Computed values

## monoclinic Y₂Ni₂In₃ (space group C2/m, No. 12)
r²SCAN results
plasma energy ħω_p: 3.74 eV
root-mean-square Fermi velocity: 3.74 ×10⁵ m/s
ρ_0λ product: 14.6 ×10⁻¹⁶ Ω m²
ħω_p,min: 3.47 eV
maximum plasma frequency: 3.95 eV
figure of merit ρλ along the optimal transport axis: 13.5 ×10⁻¹⁶ Ω m²

## orthorhombic MgZnSe₂ (space group Pna2₁, No. 33), F_Se, crystallographic site 4a located at 0.07, 0.62, 0.37
r2SCAN+rVV10 with HSE06 band edges results
ε(+/-) − E_v: 2.31 eV
E_c − ε(+/-): 0.81 eV

## hexagonal cadmium telluride
PET-OMat-S (machine-learned potential) results
cell volume per atom: 36.4 Å³/atom
observed: CdTe (F-43m): volume 34.01 Å³/atom (diffraction)

## hexagonal CaAgIn (space group P6̄2m, No. 189)
r²SCAN results
real permittivity ε′ at 633 nm: -14
ε″(633 nm): 15

## (H3O)2HfF6 (space group P-3m1)
r2SCAN+rVV10 results
CBM effective mass: 0.64 m_e

## perovskite barium stannate
the RPA on formation and cohesion (on r2SCAN's orbitals) results
remark: from white Sn
formation energy E_f at the RPA level: -2.54 eV per atom

## WOCl4 (space group I4), -0.5% biaxial strain in the (001) plane
HSE results
calculated VBM–CBM gap: 2.56 eV

## rhombohedral ZnPtF₆ (space group R3̄, No. 148), Pt_Zn
r2SCAN with HSE06 band edges results
remark: further charges may be stable
N_unpaired (q = +2): 0.00
N_unpaired (q = +1): 1
N_unpaired (q = 0): 2

## Hf2NbGe2 (space group P4/mbm)
r²SCAN results
density of states N(E) averaged over approximately E_F ± 0.2 eV: 0.411 states/eV per atom

## CrTaF6 (space group I4/mmm)
r²SCAN results
calculated VBM–CBM gap: 0.53 eV

## monoclinic iridium ditelluride (space group C2/m, No. 12)
r²SCAN results
interband ε_2 at 3 eV: 20
interband ε_2 at 5 eV: 8.7

## tetragonal Zn₂Al (space group I4/mmm, No. 139)
r²SCAN results
worst-axis resistivity scaling figure of merit ρ_0 × λ: 6.52 ×10⁻¹⁶ Ω m²

## cubic Sr₆SnO₈ (space group Fm3̄m, No. 225), Snᵢ
r2SCAN with HSE06 band edges results
remark: further charges may be stable
photoluminescence linewidth at 300 K for recombination of a conduction-band electron with the defect in charge state +3: 0.59 eV

## Na2Cr2O7 (space group P-1)
r²SCAN results
minimum chromium–oxygen bond distance d_min: 1.60 Å
minimum sodium–oxygen bond distance d_min: 2.32 Å

## monoclinic Rb₃Ho₂ErO₆ (space group C2/m, No. 12)
r²SCAN results
remark: 4f levels left out
formation energy relative to the convex hull: 2 meV atom⁻¹
mass density: 7.02 g/cm3

## rhombohedral RbInC₂O₆ (space group R3̄, No. 148)
HSE results
remark: without LO-TO splitting
maximum zone-center phonon frequency (no LO-TO splitting): 1455 cm-1

## monoclinic La₈Co₂C (space group C2/m, No. 12)
r²SCAN results
net magnetization: 0.023 T
spin polarization P at the Fermi energy: 18 %

## chalcopyrite zinc silicon arsenide, temperature: 300, mass of: Zn, mass: 9.0
Boltzmann equation in r2SCAN, with Zn's mass set to 9 results
off-diagonal share of the phonon thermal conductivity at 300 K from r2SCAN Boltzmann transport with one atomic species assigned a different mass: 0.49 %
Γ_4ph/Γ_total of heat-carrying phonons at 300 K (r2SCAN, BTE, mass of one element changed): 17.0 %
phonon MFP at 50% κ_L accumulation at 300 K from the r2SCAN BTE with the atomic mass of one element modified: 351.6 nm
r2SCAN phonon thermal conductivity in the a direction at 300 K from Boltzmann transport theory with one element's mass artificially altered: 64.66 W/(m K)
r2SCAN lattice thermal conductivity κ_lat in the b direction at 300 K from the Boltzmann transport equation with one element's mass altered: 64.66 W/(m K)
r²SCAN Boltzmann transport lattice thermal conductivity κ_lat along c at 300 K with an artificial mass for one element: 69.47 W/(m K)

## hexagonal Nb₄VS₈ (space group P6₃/mmc, No. 194)
r²SCAN results
worst-axis resistivity scaling figure of merit ρ_0 × λ: 103 ×10⁻¹⁶ Ω m²
degree of spin polarization of the current: -7 %

## tetragonal Li₂InGaSe₄ (space group I4̄2m, No. 121)
r²SCAN results
remark: without LO-TO splitting
maximum zone-center phonon frequency (no LO-TO splitting): 417 cm-1

## orthorhombic MnRhPdCu (space group Pma2, No. 28)
r²SCAN results
heat of formation: -0.25 eV per atom

## trigonal TiNb₃C₂P₂ (space group P3m1, No. 156)
HSE results
density of states N(E) averaged over approximately E_F ± 0.2 eV: 0.223 states/eV per atom

## cubic HfPdAgIn (space group F4̄3m, No. 216)
DFT-LDA results
density of states N(E) averaged over approximately E_F ± 0.2 eV: 0.392 states/eV per atom
average Fermi velocity: 5.521 10⁵ m/s

## tetragonal Sr₂AgSn (space group P4/mmm, No. 123)
r²SCAN results
D(E_F): 0.44 per eV per atom

## monoclinic lead iodate (space group P2₁/c, No. 14)
r²SCAN results
cell volume per atom: 16.3 Å³/atom

## Cs2GeCl6 (space group Fm-3m)
r2SCAN+rVV10 and r2SCAN results
conduction-band Fröhlich electron–phonon coupling constant: 2.86
stabilisation energy of the electron polaron: 68 meV
electron polaron mass: 1.1 m_e
hole Fröhlich parameter α_h: 5.96
average ħω_LO: 23 meV

## cubic BaPt₄Ga (space group F4̄3m, No. 216)
r²SCAN results
cell volume per atom: 19.3 Å³/atom

## cubic MnAu₂Ga (space group Fm3̄m, No. 225)
PBEsol+DMFT results
maximum long-time d-shell magnetic moment in the paramagnetic phase: 3.801 Bohr magnetons
highest instantaneous on-site magnetic moment of the d electrons: 3.895 Bohr magnetons

## monoclinic Hg₃Se₂S (space group Cc, No. 9)
r2SCAN+rVV10 results
electric field gradient V_zz at S: 0.69 ×10²¹ V/m²
electric field gradient asymmetry η at the sulfur nucleus: 0.28
size of the S NMR quadrupolar coupling C_Q: 1.16 MHz
highest nuclear quadrupole resonance frequency of sulfur: 0.587 MHz

## tetragonal Sr₄Sb₂S (space group I4/mmm, No. 139)
HSE results
remark: doubtful
CBM effective mass: 0.30 m_e

## YCoZn4 (space group F-43m)
DFT-LDA results
calculated E_g^dir: 0.653 eV

## monoclinic Hf₁₅Ge₁₆Bi (space group Cm, No. 8)
r²SCAN results
mass density: 11.28 g/cm3
ΔE vs. competing phases: 105 meV atom⁻¹
cohesive energy E_c: 5.54 eV per atom
Fermi-level density of states: 0.23 per eV per atom